At the PBEsol+SOC level, the barium uranium nickel oxide Ba2UNiO6 (Fm-3m) (remark: doubtful) shows a net magnetic moment μ of 0.00 μB/atom. At the r2SCAN+U level, the silver copper iron oxide Ag2CuFeO4 (C2/m) shows a net magnetic moment μ of 0.07 μB/atom. At the r2SCAN+rVV10 level, the potassium neodymium chloride KNdCl4 (P4/mmm) (remark: 4f moments left out) shows a net magnetic moment μ of 0.00 μB/atom. At the r2SCAN+rVV10 level, the tin iridium sulfide SnIrS4 (P-1) shows a net magnetic moment μ of 0.00 μB/atom. At the vdW-DF-cx level, BiMnO3 (bismuth manganite) (C2/c) shows a net magnetic moment μ of 0.80 μB/atom. Measurements on it find a saturation moment per atom of 0.78 μB (monoclinic perovskite, ceramic, 5 K, magnetization). At the r2SCAN+U level, Cs3Cd2PuCl9 (P-3m1) shows a net magnetic moment μ of 0.00 μB/atom. At the optB88-vdW level, CrTeBr (P-1) shows a net magnetic moment μ of 1.00 μB/atom. According to r2SCAN+rVV10, Ag2SiF7 (C2/c) has a net magnetic moment μ of 0.00 μB/atom. At the r2SCAN meta-GGA level, Ni12ZnGe3 (P4/mmm) shows a net magnetic moment μ of 0.16 μB/atom. At the r2SCAN+U level, the manganese niobium oxide Mn4Nb2O9 (P-3c1) shows a net magnetic moment μ of 0.00 μB/atom. According to r2SCAN+SOC, the strontium chromium fluoride SrCrF6 (Fm-3m) has a net magnetic moment μ of 0.25 μB/atom. According to r2SCAN+D3, tetragonal Nb5Ge3 has a net magnetic moment μ of 0.00 μB/atom.